Simulation summary

RbDy2Ag3Te5 (space group Cmcm)
functional: r²SCAN+rVV10
volume: 30.0 A^3/atom
experiment: volume = 30.39 Å³/atom (293 K, diffraction)

Ca4 O6 Rh1 (space group R-3c, no. 167)
functional: r²SCAN
formation energy: -2.61 eV per atom

Bi1 Ni1 Sn1 (space group R-3m, no. 166)
functional: r²SCAN+rVV10
unscreened Drude plasma frequency ħω_p: 5.00 eV
minimum unscreened plasma energy over polarizations: 4.46 eV
lowest-energy plasmon: 15.34 eV
plasmonic quality factor −ε1/ε2 at 633 nm: 0.04
solar absorptivity of the opaque material: 38 %
T_lum (film thickness 10 nm): 21 %

Dy4 Ge6 Ir7 (space group Im-3m, no. 229)
functional: r²SCAN
Vzz at the Ge nucleus: 1.23 ×10²¹ V/m²
ηQ(Ge): 0.00
magnitude of CQ(Ge): 5.82 MHz
highest pure quadrupole resonance frequency of germanium: 0.969 MHz

Ca1 Nb4 O8(111) surface (space group Cm, no. 8)
functional: r²SCAN+rVV10
surface energy: 0.94 J/m^2

Cr1 Rh4 Ti5 (space group P4/mmm, no. 123)
functional: PET-OMat-S (machine-learned potential)
volume: 14.7 A^3/atom

RhPd2Ag (space group P4/mmm)
functional: r²SCAN
magnetisation μ0M: 0.37 T
spin polarisation at the Fermi level: -40 %

Cu1 Sc2 (space group Pnma, no. 62)
functional: r²SCAN
ρλ figure of merit along the worst transport axis: 42.4 ×10⁻¹⁶ Ω m²

MgGeN₂ (magnesium germanium nitride) (space group I-42d, no. 122), Gd at the Mg position
functional: r²SCAN with HSE06 band edges
remark: 4f levels left out
trap level Et − Ev (+1/0): 3.91 eV
donor ionization energy (+1/0): 0.05 eV

YInO3 (space group Pnma)
functional: r²SCAN
bulk modulus B: 165 GPa

Pd1 Pt2 Se4 (space group Fd-3m, no. 227)
functional: r²SCAN
C11: 140 GPa
C12: 87.8 GPa
C44: 32.0 GPa

EuPtAs (space group I41md)
functional: r²SCAN
magnetization M: 0.00 μ_B/atom
experiment: saturation moment per atom = 2.333 μB (tetragonal LaPtSi-type, single crystal, in a saturating field, 2 K, isothermal magnetisation)

RhPd (space group P-6m2)
functional: TM
DOS within ~0.2 eV of EF: 2.111 states/eV per atom
average band velocity magnitude at EF: 2.561 10⁵ m/s

B4 Mo1 Ta2 Ti3 (space group Amm2, no. 38)
functional: r²SCAN
ρλ figure of merit along the worst transport axis: 15.8 ×10⁻¹⁶ Ω m²

MoAl2Cu (space group P4/mmm)
functional: HSE06
DOS within ~0.2 eV of EF: 0.453 states/eV per atom

B1 Li1 O6 Si2 (space group Ibam, no. 72)
functional: HSE06
calculated smallest direct band-gap energy Eg,dir: 7.53 eV
calculated SOC-corrected band gap: 7.23 eV